## Fm-3m Ir(111) on Fm-3m Rb2PtCl6(111)
r²SCAN+rVV10 with HSE06 band edges results
remark: this method failed a lab check: a barrier's change between two metals on one substrate
electron barrier: 0.437 eV
hole barrier: 2.58 eV

## Rh4RuTi5 [P4/mmm]
r2SCAN meta-GGA results
electrons per atom (filled shells, Ti 3d): 2.8
band centre from the Fermi level (filled shells, Ti 3d): -2.91 eV
electrons per atom (filled shells, Ru 4d): 7.4
band centre from the Fermi level (filled shells, Ru 4d): -3.32 eV
electrons per atom (filled shells, Rh 4d): 8.3
band centre from the Fermi level (filled shells, Rh 4d): -3.67 eV

## LaY2Sn [P4/mmm]
r2SCAN meta-GGA results
plasma frequency: 3.56 eV
rms Fermi velocity: 4.01 ×10⁵ m/s
resistivity times mean free path: 16.1 ×10⁻¹⁶ Ω m²
lowest plasma frequency: 3.49 eV
highest plasma frequency: 3.69 eV
resistivity times mean free path along best axis: 15.1 ×10⁻¹⁶ Ω m²

## Al4AuPtCa2 [Amm2]
r2SCAN meta-GGA results
wavelength (dip in reflectance): 610 nm
reflectance (dip in reflectance): 46 %

## CoMn3Ta2 [R-3m]
r2SCAN meta-GGA results
net moment: 1.25 μB per atom

## CoBaTeO5 [C2/c]
r²SCAN+U and HSE06 results
remark: has imaginary modes
highest polar longitudinal frequency: 772 cm-1

## 2H-germanium
MS-PBEl results
volume: 23.2 Å³ per atom
measured: Ge (Fd-3m): volume = 22.64 Å³/atom (298 K, diffraction)

## Ti6Sb2P [P-62m]
r2SCAN meta-GGA results
plasma frequency: 1.99 eV
rms Fermi velocity: 1.75 ×10⁵ m/s
resistivity times mean free path: 23.5 ×10⁻¹⁶ Ω m²
lowest plasma frequency: 1.80 eV
highest plasma frequency: 2.33 eV
resistivity times mean free path along best axis: 16.6 ×10⁻¹⁶ Ω m²

## GaZr [Cmcm], at the lattice parameters of ZrSi
r2SCAN meta-GGA results
mean distance to the nearest neighbour: 2.597 Å
mean distance from the Ga site to its 9 nearest neighbours: 2.718 Å

## CoCaLiH6, thin (110)-oriented layer, thickness ≈ 9 Å
HSE06 hybrid DFT results
calculated smallest direct gap: 4.360 eV

## MnTa4Se8 [F-43m]
r2SCAN meta-GGA results
energy of formation: -0.91 eV per atom

## InPd4La2P3 [P-4m2]
r2SCAN meta-GGA results
nearest neighbours (Pd–P): 2.37 Å
nearest neighbours (Pd–In): 2.67 Å
nearest neighbours (La–P): 3.16 Å

## VMgO3 [P-1]
r²SCAN+U results
calculated band gap: 1.51 eV

## Zn3MgSe4 [P-4m2], at the lattice parameters of MgZn3S4
DFT (PBEsol) results
mean electronic relative permittivity: 6.524
long-wavelength refractive index (mean over directions): 2.554
birefringence (extraordinary less ordinary index): -0.030

## BiSc6As2P3 [C2/m]
r2SCAN meta-GGA results
colour CIELAB (L*): 69
colour CIELAB (a*): 2
colour CIELAB (b*): -1
colour CIELAB (C*): 2

## SrAs2O6 [P63/mcm], holes
HSE06 + SOC results
Seebeck coefficient at 900 K (doping 1e+18 per cm³): 912 μV/K
Seebeck coefficient at 900 K (doping 1e+19 per cm³): 714 μV/K
Seebeck coefficient at 900 K (doping 1e+20 per cm³): 516 μV/K
Seebeck coefficient at 900 K (doping 1e+21 per cm³): 318 μV/K

## Nb2Mo2O11 [Cm], (010) surface
r2SCAN meta-GGA results
surface energy: 0.86 J/m²

## Pd4ZrHf2P4 [Pm]
r2SCAN meta-GGA results
elastic constant (C44): 74.5 GPa
elastic constant (C55): 59.9 GPa
elastic constant (C66): 90.4 GPa
elastic constant (C15): 2.6 GPa
elastic constant (C25): -4.1 GPa
elastic constant (C35): 9.6 GPa

## ZnNaRb2Cl5 [Cmc21]
r²SCAN+rVV10 shifted to the HSE06 gap results
refractive index at 589 nm (along a): 1.65
refractive index at 589 nm (along b): 1.64
refractive index at 589 nm (along c): 1.65

## AlGaPAs [P3m1], (0001)-plane biaxial strain: +3%
WC results
hole mass (harmonic mean over directions): 0.805 m_e
energy relative to the unstrained cell: 20.56 meV/atom
mean in-plane stress, positive in tension: 4.791 GPa

## GaMnBr2F [P4/mmm]
r²SCAN+U results
nearest neighbours (Mn–F): 2.00 Å
nearest neighbours (Mn–Br): 2.72 Å
nearest neighbours (Ga–Br): 3.37 Å

## PbLaCsF6 [P3]
SevenNet-0 (machine-learned potential) results
lowest optical phonon at the zone centre (negative if imaginary): 22.17 cm⁻¹

## Ti7CaNa6Te14 [P-3], double counting: fixed, bands: r2scan, kelvin: 600
r²SCAN+DMFT at 600 K with a fixed double counting, paramagnetic results
paramagnet's gap by DMFT: 0.0 eV
paramagnet's largest lasting local moment along one axis by DMFT: 0.90 μB
largest instantaneous local moment along one axis by DMFT: 1.68 μB

## hexachlorobenzene [P21/c]
HSE06+D3 results
calculated least direct gap: 4.54 eV
density: 2.11 g/cm³
energy above competing phases: 71 meV/atom

## Pr3WO9B [P63], for T = 600 K
r2SCAN meta-GGA results
cubic forces at classical thermal displacements percent of harmonic: 20
four phonon percent of heat carrying phonons scattering: 15
tunnelling percent of conductivity: 38

## ZnAg2GeSe4 [I-4]
r²SCAN with HSE06 band edges results
p type limit above valence band: 0.08 eV
n type limit below conduction band: 0.18 eV

## C16H17NO4 [P21]
r²SCAN+rVV10 results
field gradient Vzz (N): -7.44 ×10²¹ V/m²
field gradient's asymmetry (N): 0.46
quadrupole coupling size (N): 3.68 MHz
highest NQR line (N): 3.18 MHz

## amorphous Si2N2O, N on O's site, mean over sites
HSE06 hybrid DFT results
remark: this method missed its lab check in oxides; a learned potential made the glass
vertical level above valence band (charge 0 to -1): 2.66 eV
vertical level below conduction band (charge 0 to -1): 2.12 eV
vertical level above valence band (charge -1 to 0): 0.62 eV
vertical level below conduction band (charge -1 to 0): 4.15 eV

## CsCl-type IrLu
HSE06+D3 results
net moment: 0.00 μB per atom

## CsRbRe2O8 [R-3m]
r2SCAN meta-GGA results
electron mass (in the ab plane): 6.6 m_e
electron mass (along c): 4.1 m_e

## FeTi2Hf8Sb5 [I422]
r2SCAN meta-GGA results
quadrupole coupling size (Ti): 21.1 MHz
highest NQR line (Ti): 4.52 MHz
field gradient Vzz (Fe): 2.72 ×10²¹ V/m²
field gradient's asymmetry (Fe): 0.00

## ThCe2S5 [Pnma]
r²SCAN shifted to the HSE06 gap results
refractive index at 589 nm (along a): 2.65
refractive index at 589 nm (along b): 2.75
refractive index at 589 nm (along c): 2.64